formula, space group, case, experiment, method, result
Hg2SSe, "P3m1, no. 156", -, -, PET-MAD-S 1.6 (machine-learned potential), arithmetic mean of the Voigt and Reuss shear moduli 14.20 GPa; Hill-averaged Young's modulus 38.91 GPa; elastic modulus C11 68.67 GPa; elastic modulus C12 42.44 GPa; elastic modulus C13 35.99 GPa; elastic modulus C33 82.88 GPa
Ti2Ru4SnSi, I41/amd, (103) surface, -, r²SCAN+rVV10, surface formation energy 2.86 J m⁻²
Cd2ZnS3, "Imm2, no. 44", point defect Na(Cd), -, "derived from HSE06, and from the study of a defect (r²SCAN, against HSE06's band edges, with one trapped carrier's self-interaction removed)", "impurity acceptor level depth, measured from the closest band edge 0.32 eV"
C2/m As2Te3 (001)/Pna21 CdP2 (100) heterostructure, -, -, -, r²SCAN+rVV10 with HSE06 band edges, valence band offset ΔEv (positive if lower in CdP2) 0.252 eV; conduction band offset ΔEc (positive if lower in CdP2) -1.20 eV
MgHg4S5, "I-4m2, no. 119", "(001) face, outermost layer half a plane of Hg, subsurface S and Mg, from the bulk band edges", -, r²SCAN+rVV10, E_vac − E_VBM 5.78 eV
Sc2O2(SeO3), "P21/c, no. 14", conduction-band electrons, -, HSE06 + SOC, thermoelectric power (TEP) at room temperature with doping of 1e+18 per cubic centimetre -570 μV K⁻¹; thermoelectric power (TEP) at room temperature with doping of 1e+19 per cubic centimetre -373 μV K⁻¹; thermoelectric power (TEP) at room temperature with doping of 1e+20 per cubic centimetre -189 μV K⁻¹
Na2LiInF6, "P21/c, no. 14", -, -, DFT (r2SCAN), hole eff. mass (7° from ab-plane normal) 11 m₀; effective mass of holes in the b direction 26 m₀; valence-band hole effective mass at an angle of 7° to a 43 m₀
ZrTi3Ni12, "P4/mmm, no. 123", -, -, DFT (r2SCAN), absorptive part of the interband relative permittivity at 3 eV 25; absorptive part of the interband relative permittivity at 5 eV 6.8
C9H11FN2O3, "P-1, no. 2", -, -, r²SCAN+rVV10, nearest-neighbour H–N distance 1.03 angstrom; nearest-neighbour C–H distance 1.08 angstrom; nearest-neighbour C–O distance 1.21 angstrom; nearest-neighbour C–F distance 1.34 angstrom; nearest-neighbour C–N distance 1.38 angstrom
Y4PtAl, "F-43m, no. 216", -, -, DFT (r2SCAN), computed band gap Eg 0.00 eV
Y2C (yttrium hypocarbide), "P63/mmc, no. 194", -, Y2C (R-3m): volume = 22.71 Å³/atom (diffraction), DFT (r2SCAN), cell volume per atom 23.3 Å³ per atom
Ca2Pd6Zn9, "P6/mmm, no. 191", -, -, DFT (r2SCAN), mean Ca Bader volume 14.2 Å3; mean Pd Bader volume 21.5 Å3; mean Zn Bader volume 16.6 Å3